Simulation summary

| crystal | space group | case | functional | remark | result | lab value |
|---|---|---|---|---|---|---|
| AgBP$_2$S$_6$ | No. 5 | sheet, 3-layer-thick film | r2SCAN+rVV10 | - | cleavage energy 0.25 J/m² | - |
| wurtzite boron phosphide | - | (11-20)-plane biaxial strain: +2.4% | SCAN | - | calculated band gap 1.30 eV | unstrained BP (F-43m): band gap 2.0 eV (300 K) |
| Na23Tb3Mn10O36 | P1 | - | r2SCAN+U | 4f moments left out; the magnetic order is undecided | largest atomic moment 2.72 μB; magnetisation 0.00 T; lead of parallel spins over the best other order -4 meV per magnetic atom | - |
| YAgTe$_2$ | No. 19 | - | HSE06 hybrid DFT | - | calculated band gap 1.30 eV | - |
| sphalerite zinc telluride | - | (001)-plane biaxial strain: -0.5% | DFT-LDA | - | calculated band gap 1.30 eV | unstrained ZnTe (cubic, F-43m): band gap 2.25 eV (300 K) |
| FeBe$_4$Al | No. 216 | - | DFT (PBE) | - | largest atomic moment 0.74 μB; magnetisation 0.17 T; size of the spin polarisation at Fermi level 65 %; lead of parallel spins over the best other order 10 meV per magnetic atom | - |
| MgAl$_2$SnAs$_4$ | No. 82 | - | HSE06 hybrid DFT | - | calculated least direct gap 1.47 eV | - |
| TaGe | No. 194 | - | MACE-MPA-0 (machine-learned potential) | - | formation energy 0.42 eV per atom | - |
| MgNbN$_2$ | No. 166 | - | r2SCAN meta-GGA | - | magnetic moment 0.00 μB per atom | - |
| VNi$_5$ | No. 12 | (13-1)-oriented surface | RPBE | - | adsorption energy of C by RPBE 2.22 eV; adsorption energy of O by RPBE -0.86 eV; adsorption energy of C less that of O by RPBE 3.08 eV | - |
| Ga$_2$ZrWO$_8$ | No. 38 | - | DFT (PBE) | - | formation energy -2.13 eV per atom | - |
| ordered MgSn$_{0.25}$Ge$_{0.25}$Si$_{0.5}$N$_2$ | No. 1 | - | DFT (PBEsol) | - | electron effective mass 0.29 electron masses | - |
| ordered CuSe$_{0.5}$Te$_{0.5}$ | No. 25 | sheet, 2-layer-thick film | PBE+D3(BJ) | - | cleavage energy 0.62 J/m² | - |
| chlorosodalite (Na$_4$Al$_3$Si$_3$O$_{12}$Cl) | - | - | r2SCAN meta-GGA | - | magnetic moment 0.00 μB per atom | - |
| indium monosulfide (InS) | No. 61 | - | r2SCAN+rVV10 | - | density 5.06 g/cm³; energy above competing phases 10 meV/atom; cohesive energy 3.56 eV/atom | InS (Pnnm): density 5.18 g/cm³ |
| manganese metavanadate (MnV$_2$O$_6$) | No. 14 | - | r2SCAN+U | - | largest atomic moment 3.91 μB; magnetisation 0.62 T; lead of parallel spins over the best other order 24 meV per magnetic atom | - |
| Na$_2$Ta$_3$Se$_9$ | No. 6 | spin-restricted | r2SCAN meta-GGA | - | density 5.73 g/cm³; cohesive energy 4.36 eV/atom; states at Fermi level 0.239 per eV per atom | - |
| KNiC$_2$ | No. 123 | - | r2SCAN+rVV10 | - | formation energy 0.46 eV per atom | - |
| YGaN$_2$ | No. 156 | (0001)-plane biaxial strain: -3% | DFT (PBEsol) | - | volume 14.2 Å³ per atom | - |
| Ni6Se5F | Cmm2 | - | r2SCAN+rVV10 | - | formation energy -0.32 eV per atom | - |
| K$_2$RuNbO$_6$ | No. 148 | - | r2SCAN meta-GGA | - | formation energy -2.07 eV per atom | - |
| Ga$_4$P$_3$HS | No. 31 | - | r2SCAN+D4 | - | density-of-states mass of the electrons 1.17 mₑ; electrons' least distance to the next band, among the states near their edge 0.00 eV; electron mass in the lightest direction 0.34 mₑ; electron mass in the heaviest direction 6.34 mₑ; electrons' distance to the next band at their edge 0.16 eV; density-of-states mass of the holes 0.70 mₑ | - |
| Tl4SnTe3 | R-3m | - | r2SCAN+rVV10 | - | density 7.88 g/cm³; energy above competing phases 42 meV/atom; cohesive energy 2.84 eV/atom; states at Fermi level 0.02 per eV per atom | Tl4SnTe3 (tetragonal, I4/mcm): density 8.53 g/cm³ (directly measured) |
| MgFe2Ge2 | I4/mmm | - | r2SCAN meta-GGA | - | volume 15.4 Å³ per atom | - |
| LaYOs4 | F-43m | - | r2SCAN meta-GGA | - | magnetic moment 0.00 μB per atom | - |
| ScGaN2 | R-3m | neutral Ga-on-Sc antisite, 28-atom cell, from the pure elements | DFT (PBE) | - | formation energy 3.74 eV | - |
| K3Na(SO4)2 | P-3m1 | - | DFT (PBE) | - | calculated band gap 5.23 eV | - |
| pyrite-type MgSe$_2$ | - | - | HSE06@PBE | - | calculated smallest direct gap 2.743 eV | - |
| Mn$_3$F$_8$ | No. 12 | - | r2SCAN+U+rVV10 | - | formation energy -2.80 eV per atom | - |
| BV$_2$ | No. 164 | - | DFT (PBEsol) | - | lowest optical phonon at the zone centre (negative if imaginary) 244.1 cm⁻¹ | - |
| Si$_4$OCl$_4$ | No. 10 | - | r2SCAN+D4 | - | volume 25.1 Å³ per atom | - |
| GeAsSe | No. 52 | sheet, 2-layer-thick film | PBE+D3(BJ) | - | cleavage energy 0.38 J/m² | - |